Computed values

compound  symmetry  case  functional  remark  result  experiment
K3(SeO4)F  I4/mcm  O vacancy  r2SCAN with HSE06 band edges  further charges may be stable  unpaired electrons (charge +1) 1; unpaired electrons (charge 0) 0.00  -
FePt3  P4/mmm  -  PBEsol+SOC  -  density of states within about 0.4 eV of the Fermi level 0.971 states/eV per atom; largest spin moment on one atom 3.197 μB; largest orbital moment on one atom, in size 0.038 μB  FePt3 (Pm-3m): ordered moment = 3.3 μB (for Fe, neutron diffraction)
SrPdSbO6  P312  -  r²SCAN  -  site moments (Pd) 0.24 μB; site moments (O) 0.11 μB  -
tetragonal MgF2(110) grown on 4H SiC(10-10)  -  -  r2SCAN+rVV10 with HSE06 band edges  -  valence offset (film less substrate) -5.57 eV; conduction offset (film less substrate) 0.917 eV  -
MoNi7  Fm-3m  under biaxial strain of -4.5% in the (001) plane  PBEsol+DMFT  -  largest lasting moment of a d shell in the paramagnet 0.384 μB; largest instantaneous moment of a d shell 1.780 μB; mass enhancement of the quasiparticles 1.762  -
C11H12Cl3N2O2PS  P-1  -  r2SCAN+rVV10  -  electrons per atom (filled shells, Cl 3p) 5.1; band centre from the valence band top (filled shells, Cl 3p) -3.50 eV  -
Ni3Cu  P4/mmm  -  PBEsol  -  resistivity at 300 K (a) 6.8 μΩ cm; resistivity at 300 K (c) 13 μΩ cm  -
In2CuMnS4  I-42m  neutral In vacancy (VIn), 32 atoms/cell  PBEsol+DMFT  -  largest lasting moment of a d shell in the paramagnet 4.480 μB; largest instantaneous moment of a d shell 4.525 μB  -
CsK2GaSb2  Ibam  -  r2SCAN+rVV10  -  electrons per atom (filled shells, Cs 5p) 6.0; band centre from the valence band top (filled shells, Cs 5p) -10.12 eV; electrons per atom (filled shells, K 3p) 6.0; band centre from the valence band top (filled shells, K 3p) -14.74 eV; electrons per atom (filled shells, Ga 4s) 1.2; band centre from the valence band top (filled shells, Ga 4s) -6.12 eV  -
Mg3ZnSi2O8  Cm  uniaxially strained by +1% along [001]  MACE-MPA-0 (machine-learned potential)  -  lowest optical phonon at the zone centre (negative if imaginary) 70.91 cm⁻¹  -
Ge32Se29Sn11Te28 glass  -  -  r2SCAN with HSE06's shift  a learned potential made the glass  refractive index at 1550 nm 3.927  -
Pd6Ge2Sb  P31m  Pb atom occupying a Sb lattice site (PbSb), 1 out of 6  r2SCAN+rVV10  doubtful  substitution energy 0.63 eV  -
Au4Mg3In5  P-43m  -  r²SCAN  -  formation energy -0.43 eV/atom  -
NaUO2(CO3)  Pmn21  -  r2SCAN+U  -  sizes of spin moments (with spin-orbit coupling, U) 0.69 μB  -
MoHgInF6  P312  -  PBEsol  doubtful: two programs disagree under PBEsol  lowest optical phonon at the zone centre (negative if imaginary) -76.93 cm⁻¹  -
c-BN  -  -  r²SCAN  -  volume 5.9 Å³/atom  volume = 5.91 Å³/atom (diffraction)
NaCuZr2F11  P-1  -  r²SCAN  -  formation energy -3.48 eV/atom  -
rock-salt BaSe  Fm-3m  (210) surface, ending in BaSe over BaSe, from the bulk band edges  HSE06  -  surface electron affinity 2.11 eV  BaSe (cubic, Fm-3m): surface electron affinity = 0.95 eV (298 K)
BaGa(BO3)F2  P63/m  S atom occupying a F lattice site (SF)  r2SCAN with HSE06 band edges  further charges may be stable  transition level above valence band (+3/+1) 1.48 eV; transition level below conduction band (+3/+1) 5.73 eV; transition level above valence band (+1/0) 2.17 eV; transition level below conduction band (+1/0) 5.04 eV; transition level above valence band (0/-1) 3.09 eV; transition level below conduction band (0/-1) 4.12 eV  -
ZrBr3  P63/mcm  -  r2SCAN+rVV10  -  formation energy -1.58 eV/atom  formation enthalpy = -636 kJ/mol (hexagonal, 298 K)
CaIrO3-type MgGeO3  -  ε_biax = +1% in the (001) plane, all other strains zero  r²SCAN  doubtful  hole mass (harmonic mean over directions) 1.661 m_e  -
CaCrO4  I41/amd  C atom occupying an O lattice site (CO)  r2SCAN with HSE06 band edges  further charges may be stable  emission width at 300 K (electron capture at charge +2) 0.59 eV  -
GaAlSb2  P-4m2  -  HSE06 with spin–orbit coupling  -  undoped Seebeck coefficient with scattering by density of states (600 K) -597 μV/K; undoped Seebeck coefficient with scattering by density of states (900 K) -396 μV/K  -
Mg5Pd4Zn4  I4/m  -  r²SCAN  -  interband ε2 (0.5 eV) 121; interband ε2 (0.75 eV) 61; interband ε2 (1 eV) 40; interband ε2 (1.25 eV) 24; interband ε2 (1.5 eV) 18; interband ε2 (2 eV) 9.8  -